First-principles data

1. CoO4Ru in Cmmm, no. 65: r²SCAN+U largest atomic moment 0.39 μB, magnetisation 0.00 T, size of the spin polarisation at Fermi level 0.0 %, lead of parallel spins over the best other order -33 meV per magnetic atom
2. antiperovskite Co3FeN: r²SCAN largest atomic moment 3.29 μB, magnetisation 1.81 T, size of the spin polarisation at Fermi level 80 %, lead of parallel spins over the best other order 103 meV per magnetic atom
3. KLaS2 in R-3m, +4.5% biaxial strain in the (0001) plane: GGA-PBEsol (remark: without LO-TO splitting) top optical phonon 220 cm-1
4. γ-titanium monoaluminide, at 15 GPa: r²SCAN volume 14.5 Å³/atom
5. F5Ga2H2N in C2, no. 5: r²SCAN+rVV10 density 4.33 g/cm³, energy above competing phases 14 meV/atom, cohesive energy 4.14 eV/atom
6. AsB2Sb in R3m, no. 160: WC hole mass (harmonic mean over directions) 0.223 m_e
7. As6Sn2Sr5 in Pbam, no. 55: r²SCAN volume 29.2 Å³/atom; vs expt.: volume = 28.80 Å³/atom (150 K, diffraction)
8. Li2IrSi in F-43m: a sum over the Fermi surface (r²SCAN on HSE06's structure, without spin-orbit coupling) resistivity times mean free path, along the worst axis 8.3 10⁻¹⁶ Ω m², spin polarisation of the current, negative for the minority spin 0.0 %
9. BiPd6Sr in P4/mmm, no. 123: r²SCAN net moment 0.00 μB/atom
10. BeAl2C2 in R-3m: r²SCAN shear modulus 132 GPa, Young's modulus 318 GPa
11. caesium hexafluorozirconate (Cs2ZrF6) in Fm-3m, no. 225: HSE energy of formation -3.54 eV/atom
12. O7ScVW in P31c, no. 159: r²SCAN calculated band gap 3.59 eV